DFT results

Crystal, Space group, experiment, Functional, r2SCAN Reuss-averaged bulk modulus at room temperature [GPa]
monoclinic CaYBiSe₄, No. 10, -, "r2SCAN, Reuss's bound at 300 K", 40.5
tetragonal MnSn₂, No. 140, -, "r2SCAN, Reuss's bound at 300 K", 50.2
Cr3Si-type Mo₃Si, -, -, "r2SCAN, Reuss's bound at 300 K", 258.3
scheelite-type HfGeO₄, -, bulk modulus = 242 GPa (high-pressure angle-dispersive powder X-ray diffraction), "r2SCAN, Reuss's bound at 300 K", 227.1